First-principles data

We ran HISS on ordered Hg0.6Zn0.4Se (Cm) and found that its calculated largest spacing between adjacent energy levels near the Fermi level is 0.764 eV and its calculated E_LUMO − E_HOMO is 0.764 eV.
We ran PBEsol on Zn substituting for Ag in chalcopyrite AgGaS2 (I-42d) (12.5% Zn) and found that its calculated largest spacing between adjacent energy levels near the Fermi level is 0.823 eV and its calculated E_LUMO − E_HOMO is 0.000 eV. Experiment gives undoped AgGaS2 (chalcopyrite, I-42d) a band gap of 2.68 eV.
When orthorhombic BeSiN2 is calculated with r²SCAN0, the calculated largest spacing between adjacent energy levels near the Fermi level is 7.668 eV and the calculated E_LUMO − E_HOMO is 7.668 eV.
When Cd_Tl in Tl2PdCl3Br (Amm2) (1 out of 8) is calculated with r²SCAN+rVV10, the calculated largest spacing between adjacent energy levels near the Fermi level is 0.874 eV and the calculated E_LUMO − E_HOMO is 0.000 eV.
When LaPtSbO6 (P312) is calculated with PBEsol, the calculated largest spacing between adjacent energy levels near the Fermi level is 2.385 eV and the calculated E_LUMO − E_HOMO is 2.385 eV.
We ran LC-ωPBE on neutral Zn_Cd (site 1 of 2) in ordered Cd0.75Zn0.25O (Cmmm) (32-atom host supercell) and found that its calculated largest spacing between adjacent energy levels near the Fermi level is 6.161 eV and its calculated E_LUMO − E_HOMO is 6.161 eV. Experimentally, undoped Cd0.75Zn0.25O (alloy, Fm-3m) has an optical gap of 2.8 eV.
When MgMo3S4 (P-1) is calculated with DD-RSH-CAM, the calculated largest spacing between adjacent energy levels near the Fermi level is 1.877 eV and the calculated E_LUMO − E_HOMO is 1.877 eV.
We ran HSE06 on As_Sb in ZnSiSb2 (I-42d) (1 out of 32) and found that its calculated largest spacing between adjacent energy levels near the Fermi level is 1.113 eV and its calculated E_LUMO − E_HOMO is 1.113 eV.
We ran HSE06 on F_O (site 1 of 4) in SrSnO3 (C2221) (1 out of 24) and found that its calculated largest spacing between adjacent energy levels near the Fermi level is 3.058 eV and its calculated E_LUMO − E_HOMO is 0.000 eV. When undoped SrSnO3 (Pnma) is measured, the band gap is 4.16 eV.
We ran rSCAN on Si_As (site 3 of 5) in Al2B4PAs5 (Cm) (1 out of 15) and found that its calculated largest spacing between adjacent energy levels near the Fermi level is 0.578 eV and its calculated E_LUMO − E_HOMO is 0.000 eV.
We ran DD-RSH-CAM on I substituting for S (site 1 of 7) in Hf3ZrS7Se (P3m1) (1 in 28) and found that its calculated largest spacing between adjacent energy levels near the Fermi level is 0.779 eV and its calculated E_LUMO − E_HOMO is 0.000 eV.